formula, symmetry, case, expt., functional, remark, mean atomic volume [A^3/atom]
KCa₂La₅Eu₄, P3̄m1, -, -, r²SCAN+rVV10, -, 41.0
Mg5TiAl2, C222, -, -, MACE-MPA-0 (machine-learned potential), -, 19.9
Ni₂In₃, P3̄m1, under uniaxial strain of -2.4% in the [0001] direction, unstrained Ni2In3 (P-3m1): volume = 17.65 Å³/atom (diffraction), PBEsol, -, 17.2
ZnAsSe, P-3m1, -, -, r²SCAN+D3(BJ), -, 25.2
LaCo₂Sn₂B, P4/mmm, -, -, PBEsol, doubtful: it relaxed to a cell whose proportions differ from the given one's by over 8%, 16.8
V2Rh3Si, Cmmm, -, -, r2SCAN, -, 13.3
Ta3AsP2, P-6m2, -, -, mBEEF, -, 15.8
ordered Hg₀.₇₅Zn₀.₂₅Te, Pmm2, -, -, Stillinger-Weber (force field), -, 32.3
TbTe, Fm-3m, -, volume = 28.40 Å³/atom (diffraction), PBEsol, -, 29.0
AlB5N6, P3m1, +0.75% biaxial strain in the (0001) plane, -, r2SCAN, -, 6.7
ordered CsTe₀.₅S₀.₅, Pnma, -, -, r²SCAN+rVV10, -, 40.2
SrPb₃Se₄, Pm3̄m, -, -, r²SCAN+rVV10, -, 29.3